According to r2SCAN+rVV10, Br4ClCs (P21/m, monoclinic) has a volumetric mass density of 3.90 g/cm^3, a formation energy with respect to competing phases of 15 meV atom⁻¹ and a crystal binding energy relative to isolated atoms of 2.14 eV atom⁻¹.
At the DFT (r2SCAN) level, MoO6PbSr2 (C2/m, monoclinic) shows a formation energy from the elements of -2.41 eV atom⁻¹.
At the G0W0 with spin-orbit coupling level, CaF6NaSb (P3, trigonal) shows a calculated VBM–CBM gap of 7.59 eV.
According to DD-r2SCANH with spin-orbit coupling, CdAl2SeS3 (P1) has a calculated VBM–CBM gap of 4.31 eV.
At the r2SCAN+U level, BBa3O6V (P21/c, monoclinic) shows a maximum on-site magnetic moment of 1.27 μ_B, a spontaneous magnetization of 0.00 T and an energetic preference for ferromagnetism over the lowest-lying alternative ordering of -189 meV per magnetic atom.
According to DFT (PBEsol), zinc-blende GaAs (F-43m) has an orientation-averaged phonon thermal conductivity at 300 K of 36.97 W/m-K and an orientation-averaged phonon thermal conductivity at 300 K for isotopically pure material of 37.75 W/m-K. When it is measured, the thermal conductivity is 46 W/(m K) (typical value).
According to DFT (PBEsol), half-Heusler LiNZn has a Hill shear modulus of 93.75 GPa, an E_Hill of 225.8 GPa, an elastic stiffness coefficient c11 of 292.9 GPa, an elastic stiffness coefficient c12 of 44.47 GPa and an elastic stiffness coefficient c44 of 77.55 GPa.
At the DFT (r2SCAN) level, PbS (Cmcm, orthorhombic) shows an average volume per atom of 26.7 Å³ per atom. In the lab, PbS (Fm-3m) shows a volume of 26.15 Å³/atom (diffraction).
According to hybrid DFT (HSE06), AgCd3LuTe5 (P3m1, trigonal) has a calculated VBM–CBM gap of 1.53 eV.
At the at 0 K, r2SCAN+rVV10 level, LiMoO3(OH)·H2O (P21, monoclinic) shows a largest component of the clamped Pockels tensor of 17.54 pm/V, a maximum clamped electro-optic figure of merit n³r of 133.7 pm/V and a max. n³r^S/ε (ε parallel to the field) of 11.93 pm/V.
According to a learned potential, on a structure that the potential relaxed and DFT didn't, CsPtTl (P4/nmm, tetragonal) has a volume after relaxation with a machine-learning interatomic potential instead of DFT of 35.61 Å³ per atom, an energy of formation ΔE_f from a machine-learned interatomic potential at the geometry optimized with that potential rather than DFT of -0.064 eV atom⁻¹ and a ΔE_MLIP vs. competing phases (MLIP-relaxed, not DFT-relaxed) of 75 meV atom⁻¹.
According to DFT (PBEsol), Al2GaInN4 (P-42m, tetragonal) has a total (electronic + ionic) dielectric constant of 10.1.
At the r2SCAN with spin-orbit coupling level, rhombohedral AlBiO3 (R3c, rhombohedral) shows a r²SCAN band gap including spin–orbit coupling of 2.97 eV.
According to DFT (r2SCAN), CaO2 (Cmce) (no spin) has an average volume per atom of 12.6 Å³ per atom.
At the DFT (PBE) level, monoclinic O2Zr (at 3 GPa) shows an average volume per atom of 11.7 Å³ per atom. Experimentally, O2Zr (P21/c) at ambient pressure has a volume of 11.73 Å³/atom (298 K, diffraction).
According to DFT (r2SCAN), Cd2ZnTeO6 (R3) has a calculated E_g^dir of 1.50 eV.